Crystal & Space group & System & measured & Theory & Remark & Result \\
\hline
Bi2MgTe4 & R-3m & - & - & r²SCAN+rVV10 & - & mean atomic volume 32.6 Å3/atom \\
Au8 Cr1 In2 & No. 71 & - & - & DFT (r2SCAN) & - & ⟨V$_{Bader}$⟩(Cr) 11.4 Å3; ⟨V$_{Bader}$⟩(Au) 20.3 Å3; ⟨V$_{Bader}$⟩(In) 15.2 Å3 \\
filled skutterudite YRu$_4$P$_{12}$ & - & P 2p photoelectron line, reference: CoP, in space group 62 & - & DFT (r2SCAN) & - & binding energy below the Fermi energy 128.39 eV; XPS chemical shift -1.11 eV; initial-state core-level shift -1.20 eV; final-state contribution to the core-level shift 0.08 eV \\
Al1 Ba1 Na1 S3 & No. 62 & 300 K & - & DFT (r2SCAN) & - & a-axis κ$_{ph}$ within one 100 nm crystallite 0.52 W/(m K); b-axis lattice thermal conductivity of a single 100 nm grain 0.67 W/(m K); κ$_L$ along c in a single 100 nm grain 0.54 W/(m K) \\
Ti4SnPN2 & P-6m2 & 119Sn Mössbauer spectrum & - & DFT (r2SCAN) & - & Sn isomer shift relative to CaSnO$_3$ or SnO$_2$ 2.00 mm/s; tin quadrupole splitting Δ 2.24 mm/s; main component V$_{zz}$ of the EFG tensor at Sn -27.0 ×10²¹ V/m²; EFG asymmetry parameter η at the Sn site 0.00 \\
O12 W1 Y6 & No. 148 & W interstitial (W$_{\mathrm{i}}$) & - & r²SCAN with HSE06 band edges & further charges may be stable & number of unpaired electrons per defect of charge +6 0.00; number of unpaired electrons per defect of charge +4 0.00; number of unpaired electrons per defect of charge +3 1; number of unpaired electrons per defect of charge +2 2 \\
Cd1 Eu1 Pt1 & No. 62 & - & - & DFT (r2SCAN) & - & 44 component of the elastic stiffness tensor in Voigt notation 38.8 GPa; 55 component of the elastic stiffness tensor in Voigt notation 25.1 GPa; 66 component of the elastic stiffness tensor in Voigt notation 32.3 GPa \\
BaMn2O3 & Immm & - & ordered moment 4.7 μB (for Mn, roughly, at 3 K, by neutron diffraction, on a powder) & hybrid DFT (HSE06) & - & magnitude of the largest Mn magnetic moment within atomic spheres 4.05 μB \\
Al2 Li1 Pd1 & No. 225 & - & - & DFT (r2SCAN) & - & computed VBM–CBM gap 0.00 eV \\
LaMgPd & P-62m & - & - & DFT (r2SCAN) & - & Δ$_{SC}$ 0.20 meV; relative spread of SC gap values 23 %; superconducting London penetration depth 81 nm; coherence length ξ 230 nm; electronic specific heat coefficient γ including electron-phonon enhancement 8.3 mJ/(K² mol of formula units); spin-summed density of states at the Fermi energy 0.75 per eV per atom \\
NbO & Pm-3m & at 7.5 GPa & NbO (Pm-3m) at ambient pressure: a = 4.211 Å (298 K, stoichiometric NbO1.000), density 7.3 g/cm³ (X-ray) & DFT (r2SCAN) & - & unit-cell edge length a 4.179 angstrom; ρ 7.433 g/cm³; mean distance to the closest neighbouring atom 2.090 angstrom; smallest first-neighbour distance of oxygen 2.090 angstrom; longest O–neighbour distance in the first coordination sphere 2.090 angstrom; volumetric strain -2.684 % \\
N5 Nb1 Ti4 & No. 12 & - & - & DFT (r2SCAN) & - & visible light transmittance of a 10 nm film 60 %; hyperbolic bandwidth 0.00 eV; average imaginary part of the interband relative permittivity (800–2500 nm) 26 \\
Ba1 Cr2 O8 Pb1 & No. 82 & - & - & hybrid DFT (HSE06) & - & ρ 5.330 g/cm³; mean distance to the closest neighbouring atom 1.813 angstrom; unit-cell edge length a 5.287 angstrom; c 12.85 angstrom; average bond length from Ba to its 8 closest atoms 2.754 angstrom; average bond length from Pb to its 8 closest atoms 2.688 angstrom \\
Ca4 Hg1 Sn2 & No. 166 & - & - & DFT (r2SCAN) & - & ρ 4.516 g/cm³; mean distance to the closest neighbouring atom 3.268 angstrom; unit-cell edge length a 5.380 angstrom; c 26.33 angstrom; mean Hg-site bond distance (CN = 8) 3.289 angstrom \\
K2CdHfSe4 & P2/m & - & - & DFT (r2SCAN) & - & r2SCAN E$_g$ w/o SOC 1.02 eV \\
Cr1 W7 & No. 166 & - & - & DFT (r2SCAN) & - & enthalpy of formation 0.07 eV atom⁻¹ \\
Hf1 Si2 Zr2 & No. 127 & - & - & DFT (r2SCAN) & - & electronic density of states N(E$_F$) with SO coupling 0.73 per eV per atom; cohesive energy with SOC 6.21 eV atom⁻¹ \\
Al9 Ni3 Y1 & No. 155 & - & - & DFT (r2SCAN) & - & dimensionless electron–phonon coupling (EPC) strength λ 0.13; relative contribution of the three lowest phonon branches to λ 8 %; SC transition temperature (Tc) 0.00 K; superconducting Tc from anisotropic theory 0.00 K; electronic specific heat coefficient γ including electron-phonon enhancement 5.7 mJ/(K² mol of formula units); spin-summed density of states at the Fermi energy 0.16 per eV per atom \\
Ca1 Cu1 Pu1 Se3 & No. 63 & - & - & DFT (r2SCAN) & - & atomization energy per atom 4.42 eV atom⁻¹; ρ 6.69 g/cm³; energy of formation including the spin-orbit interaction -1.594 eV atom⁻¹ \\
Ca1 Ge2 N4 Sr1 & No. 82 & - & - & DFT (r2SCAN) & - & ratio of bulk to shear moduli (K/G) 2.00; longitudinal acoustic velocity 6.43 km/s; transverse acoustic velocity 3.53 km/s; mean sound speed 3.93 km/s; Debye temperature T$_D$ 489 K; minimum lattice thermal conductivity 1.3 W/(m K) \\
Ag3CrO4Cl & P4/nmm & electrons & - & r²SCAN + spin-orbit coupling & The undoped crystal's own electrons and holes change the coefficient by 10 μV/K or more up to 10¹⁸ per cm³ at 900 K, and the second set's often at heavier doping and lower temperature too. Those values hang on the gap, and on giving electrons and holes the same relaxation time. r2SCAN usually makes a gap too narrow. HSE06 gives these bands a gap of 2.25 eV & maximum S²σ/τ at 300 K 9.6 ×10¹⁰ W/(m K² s); maximum S²σ/τ at 600 K 20 ×10¹⁰ W/(m K² s); maximum S²σ/τ at 900 K 27 ×10¹⁰ W/(m K² s) \\
Ge1 P1 Sc4 Te2 & No. 10 & - & - & DFT (r2SCAN) & - & ω$_p$ 3.22 eV; rms Fermi velocity ⟨v_F²⟩^(1/2) 5.16 ×10⁵ m/s; electrical resistivity times electron MFP 25.7 ×10⁻¹⁶ Ω m²; lowest Drude plasma frequency 2.49 eV; largest intraband plasma frequency 3.64 eV; ρ$_{0λ}$ along the best axis 20.8 ×10⁻¹⁶ Ω m² \\
Al1 Ca2 Ge3 Ni4 & No. 115 & - & - & DFT (r2SCAN) & - & density of states at the Fermi energy 0.61 per eV per atom \\
O4 Pt1 Sn1 & No. 13 & - & - & DFT (r2SCAN) & - & B$_0$ 216 GPa \\